Computed values

CsTiBr3 [Cmcm] | r2SCAN meta-GGA | calculated smallest valence-to-conduction band separation at the same k-point 0.95 eV
HfTlCsO3 [Ama2, no. 40] | HSE06 hybrid DFT | calculated smallest valence-to-conduction band separation at the same k-point 4.03 eV | theoretical density 7.62 g/cm^3 | decomposition energy ΔEd (compound minus competing phases) 77 meV atom⁻¹
MoTl2NaF6 [Fm-3m, no. 225] | HSE06 hybrid DFT | calculated smallest valence-to-conduction band separation at the same k-point 2.90 eV
Ba3GaSb3 [Pnma] | HSE06 hybrid DFT | calculated smallest valence-to-conduction band separation at the same k-point 0.83 eV
FeO2 [C2] | r²SCAN+U | calculated smallest valence-to-conduction band separation at the same k-point 0.56 eV
K3Sr2Bi3Se8 [R-3m] | HSE06 hybrid DFT | calculated smallest valence-to-conduction band separation at the same k-point 2.39 eV
monoclinic BiLaOS2 | HSE06 hybrid DFT | calculated smallest valence-to-conduction band separation at the same k-point 1.25 eV [lab value: BiLaOS2 (tetragonal layered, CeOBiS2 type, P4/nmm): band gap = 1.0 eV (powder, diffuse reflectance)]
potassium pyrosulfate (K2S2O7) [C2/m, no. 12] | HSE06 hybrid DFT | calculated smallest valence-to-conduction band separation at the same k-point 7.22 eV
RbCaBr3 [Pm-3m] | HSE06 hybrid DFT | calculated smallest valence-to-conduction band separation at the same k-point 5.63 eV
scandium nitride (ScN) [Cmcm, no. 63] | DFT (PBE) | calculated smallest valence-to-conduction band separation at the same k-point 0.32 eV [lab value: ScN (rock-salt, Fm-3m): smallest direct gap = 2.1 eV]
potassium tetrachloroborate (KBCl4) [Cmc21, no. 36] | DFT (PBE) | calculated smallest valence-to-conduction band separation at the same k-point 5.64 eV
Si3AsP2 [P-62m, no. 189] | HSE06 hybrid DFT | calculated smallest valence-to-conduction band separation at the same k-point 1.88 eV
thorium(IV) phosphide (Th3P4) [I-43d, no. 220] | HSE06 hybrid DFT | calculated smallest valence-to-conduction band separation at the same k-point 0.79 eV [lab value: band gap = 0.44 eV (experimental value quoted from Schoenes et al.)]
NaBiTi2O6 [Pm] | DFT (PBEsol) | calculated smallest valence-to-conduction band separation at the same k-point 2.49 eV [lab value: Na0.5Bi0.5TiO3 (alloy, R3c): optical gap = 3.03 eV (ceramic, UV-visible)]
ZnNdSbO [P4/nmm, no. 129] | HSE06 hybrid DFT (remark: 4f levels left out) | calculated smallest valence-to-conduction band separation at the same k-point 0.76 eV
ZrRb2SF4 [Immm, no. 71] | HSE06 hybrid DFT | calculated smallest valence-to-conduction band separation at the same k-point 4.40 eV